B has an ionization energy of 8.30 eV.

C has an ionization energy of 11.26 eV.

What is the ionization energy of N? It is 14.53 eV.

The ionization energy of O is 13.62 eV.

The element F has an ionization energy of 17.42 eV.

The ionization energy of Ne is 21.56 eV.